DFT results

Formula  Space group  System  experimental value  Method  Remark  Result
ZrSiO4  -  diffusion of the N_{O}-V_{O} complex, zircon-type, +1 charge state  -  RPA+ on HSE06's orbitals  In r2SCAN a form with the empty site further from the guest, or the host further rearranged, lies up to 0.5 eV below the lowest compact form; The r2SCAN search in 96 sites also met a path whose top is at only about 1.8 eV; this method missed its lab check  barrier height for migration in the [1 0 0] direction 2.15 eV
InAsO4  I41/a, No. 88  -  -  r²SCAN  -  D_calc 6.45 g/cc; E_compound − E_competing phases 22 meV atom⁻¹; E_coh 4.35 eV/atom
Pd6AuZn2  Fmmm, No. 69  -  -  r²SCAN  -  elastic constant C11 217 GPa; elastic constant C12 163 GPa; elastic constant C13 118 GPa; elastic constant C22 192 GPa; elastic constant C23 161 GPa; elastic constant C33 221 GPa
ordered Rb0.5Na0.5CuF3  P4/mmm, No. 123  -  -  r²SCAN  -  calculated energy gap 0.00 eV
ordered In0.5Ga0.5As  -  C interstitial migration, ordered zinc-blende, +2 charge state  -  RPA+ on HSE06's orbitals  The program warned of gap_may_close  hopping barrier within the (0 0 1) plane 0.89 eV
BaMnGe  P4/nmm, No. 129  -  -  r²SCAN  -  magnetic moment 0.00 Bohr magnetons per atom
Sc2Pd5Au  Pbam, No. 55  -  -  r²SCAN  -  imaginary dielectric function ε_2 (interband only) at 3 eV 14; imaginary dielectric function ε_2 (interband only) at 5 eV 7.4
NbMo11Al4  Amm2, No. 38  Cd at the Al position (next to 11 Mo and 1 Nb), on 1 of 8 sublattice sites  -  r²SCAN  -  energy of substitution 2.39 eV
P4mm PbTiO3(210) on I41/amd Mg2NF(001)  -  -  -  r²SCAN+rVV10  -  work of separation (WoS) 1.73 J/m²; d_min (film–substrate) 1.94 Å; dipole potential step across the interface 0.257 eV
Ca3VN3  Cmcm, No. 63  Ti at the vanadium position, on 1 of 4 sublattice sites  -  HSE06  -  calculated largest eigenvalue gap in the neighborhood of the Fermi level 1.187 eV; calculated electronic gap between occupied and empty levels 1.187 eV; total spin moment per cell 1 μ_B; maximum local spin moment 0.353 μ_B
ZrRu2Si2  I4/mmm, No. 139  (100) surface plane, 4.1 Å thin film  -  HISS  -  calculated energy gap 0.00 eV
3R-WS2  -  [1-100], [11-20] shear strain component = +3%  WS2 (P63/mmc): highest zone-centre phonon 438 cm⁻¹ (at 300 K, by infrared reflectance, on a pressed pellet)  rev-vdW-DF2  without LO-TO splitting  top zone-centre optical mode 425 1/cm